alpha-SnSe [Pnma, No. 62]; rVV10; atomic volume 28.9 A^3/atom [expt.: SnSe (Fm-3m): volume = 27.27 Å³/atom (diffraction)]
Cd2MnI6 [P-31m, No. 162]; r²SCAN+U+rVV10 shifted to the HSE06 gap; ordinary index no at 589 nm (E ⊥ c) 2.34; refractive index nc at 589 nm 2.29
wurtzite SiGe [P6_3mc, No. 186]; HSE06 hybrid DFT; min. optical phonon freq. at Γ (imag. as negative) 77.04 cm-1
Rh3Sn2Ge [P-62m, No. 189], spin-orbit: if heavy; Ziman's formula (on r²SCAN's electron-phonon coupling, with PBEsol's spin-orbit correction); d ln ρe-ph/dT at T = 300 K (r2SCAN, SOC-corrected where applicable) 0.357 % per K
YCd3 [Fm-3m]; r2SCAN meta-GGA; temperature coefficient of resistance (TCR) at 300 K 0.34 % per K; electrical resistivity at 77 K 3.1 uOhm cm; 300 K resistivity of a 8 nm line along the most conductive of the three axes 27 uOhm cm; current-weighted MFP at 300 K 11 nm; Drude scattering time τ at 300 K 12 fs; electronic heat conductivity λe at 300 K by the Wiedemann–Franz–Lorenz law 50 W m⁻¹ K⁻¹
AgCd2(PO4)2 [P-1, No. 2]; r2SCAN meta-GGA; net magnetic moment μ 0.00 Bohr magnetons per atom
Ba4GaSbO8 [Cmmm], neutral Ga vacancy, Ga-rich; r2SCAN meta-GGA; unrelaxed formation energy E_f 9.70 eV; net magnetic moment change Δμ 3 μ_B
Cs3Ca2CuCl9 [C2/m]; r²SCAN+rVV10; local magnetic moment on Cu 0.63 μ_B
Sc2ZrCo [Cmcm, No. 63]; r2SCAN meta-GGA; absolute value of the nuclear quadrupole coupling constant of zirconium 11.6 MHz; max. NQR freq. (Zr) 3.12 MHz; EFG Vzz (Co) 7.00 ×10²¹ V/m²; electric field gradient asymmetry η at the cobalt nucleus 0.95; absolute value of the nuclear quadrupole coupling constant of cobalt 71.1 MHz; max. NQR freq. (Co) 13.7 MHz
PbCdSnS3 [P3m1, No. 156]; HSE06 hybrid DFT (remark: doubtful); effective mass of electrons 0.20 m_e
RbNaIn4 [P6/mmm, No. 191]; r2SCAN meta-GGA; Fermi-level DOS projected onto In 5s orbitals (per eV per In atom) 0.021; Fermi-level DOS projected onto In 5p orbitals (per eV per In atom) 0.41
Zn5InTe6 [R3m]; r2SCAN meta-GGA; volumetric mass density 5.75 g/cm^3; energy relative to competing phases 33 meV per atom; DOS(EF) 0.09 per eV per atom
RbNaTe [P4/nmm]; DFT (PBEsol); min. optical phonon freq. at Γ (imag. as negative) 51.69 cm-1; average electronic part of the relative permittivity 4.338; isotropic average of the lattice thermal conductivity tensor at 300 K 1.389 W m⁻¹ K⁻¹; lattice thermal conductivity κ⊥ (normal to c) at 300 K 1.552 W m⁻¹ K⁻¹; lattice thermal conductivity in the c direction at 300 K 1.062 W m⁻¹ K⁻¹; isotropic average of the lattice thermal conductivity tensor at 300 K in the absence of isotopic disorder 1.399 W m⁻¹ K⁻¹
Ba2Pd6InBi [C2/m, No. 12]; r2SCAN meta-GGA; absolute value of the nuclear quadrupole coupling constant of indium 479 MHz; max. NQR freq. (In) 79.8 MHz; EFG Vzz (Bi) 12.3 ×10²¹ V/m²; electric field gradient asymmetry η at the bismuth nucleus 0.37; absolute value of the nuclear quadrupole coupling constant of bismuth 126 MHz; max. NQR freq. (Bi) 20.7 MHz
SrMnSeO6 [P312, No. 149], calculated at 300 K; r²SCAN+U; κL along a in a single 100 nm grain 9.8 W m⁻¹ K⁻¹; b-axis κph within one 100 nm crystallite 9.8 W m⁻¹ K⁻¹; lattice thermal conductivity κL of an individual 100 nm crystallite along the c axis 4.2 W m⁻¹ K⁻¹
Mg0.75Zn0.25SiN2 [Pna2_1, No. 33], random solid solution; HSE06 hybrid DFT; bandgap calculated with spin–orbit coupling (SOC) 5.28 eV; theoretical minimum vertical gap between the valence and conduction bands 5.79 eV; theoretical band gap bowing parameter 0.41 eV
ZnCl2, two-dimensional crystal; HSEsol; ionization potential (IP) 8.76 eV
Ca3Pd2In3Ge [P-62m, No. 189]; r2SCAN meta-GGA; formation energy per atom -0.65 eV per atom
VN (100) (Fm-3m)/CdCN2 (01-12) (R-3m); r²SCAN+rVV10 with HSE06 band edges (remark: this method failed a lab check: a barrier's change between two metals on one substrate); Schottky barrier Φn 1.56 eV; Schottky barrier Φp 2.03 eV
SnGe [Pmma, No. 51], (001)-oriented surface, film thickness: 18.5 Å, termination: H; r2SCAN meta-GGA; electron work function 4.55 eV
Ca2Co2Rh2IrB4 [Fmmm, No. 69]; r2SCAN meta-GGA; stiffness matrix element C11 336 GPa; stiffness matrix element C12 107 GPa; stiffness matrix element C13 113 GPa; stiffness matrix element C22 258 GPa; stiffness matrix element C23 146 GPa; stiffness matrix element C33 342 GPa
Sr2MgZn2 [Immm]; r2SCAN meta-GGA; stiffness matrix element C11 50.2 GPa; stiffness matrix element C12 21.3 GPa; stiffness matrix element C13 26.6 GPa; stiffness matrix element C22 45.1 GPa; stiffness matrix element C23 20.6 GPa; stiffness matrix element C33 40.5 GPa
Ti2RhPd5 [Pbam, No. 55]; r2SCAN meta-GGA; shortest Ti–Rh bond length 2.67 Å; shortest Ti–Pd bond length 2.69 Å; Pd–Pd nearest-neighbor distance 2.73 Å
GaAlAs2 [R3m, No. 160]; HSE06 hybrid DFT; min. optical phonon freq. at Γ (imag. as negative) 56.55 cm-1